crystal, symmetry, method, atomic volume [Å^3/atom], measured
MgC2O4, P21/c, HSE06, 10.4, -
Ba2PtHfO6, Fm-3m, HSEsol, 13.3, -
FeBr2·2H2O, Cm, r2SCAN+U+rVV10, 15.1, -
hcp Sc, P63/mmc, PBEsol, 23.6, volume = 24.81 Å³/atom (diffraction)
BaCd, Pm-3m, PET-OMat-S (machine-learned potential), 39.0, -
Gd2NiGa10, I4/mmm, PBE+U, 18.9, -
monticellite (CaMgSiO4), Pnma, r²SCAN, 12.1, volume = 12.24 Å³/atom (diffraction)
Sc3PtAu2, P-3m1, AM05, 18.3, -
ScGaN2, R3m, PBEsol, 12.8, -
As4SeS4, C2/c, r²SCAN, 27.6, -
ThMn12-type TiBe12, -, r2SCAN+rVV10, 8.5, -
TlV3O8, Pc, r²SCAN, 18.2, TlV3O8 (P21/m): volume = 13.55 Å³/atom (diffraction)
Ta, Im-3m, PET-OMat-S (machine-learned potential), 18.2, volume = 18.01 Å³/atom (diffraction)
PbGa4, P4/nbm, MACE-MPA-0 (machine-learned potential), 22.8, -
RbBiP2O7, Cm, r²SCAN, 16.3, -
In6PNAs2Sb2, Cm, PET-MAD-S 1.6 (machine-learned potential), 27.2, -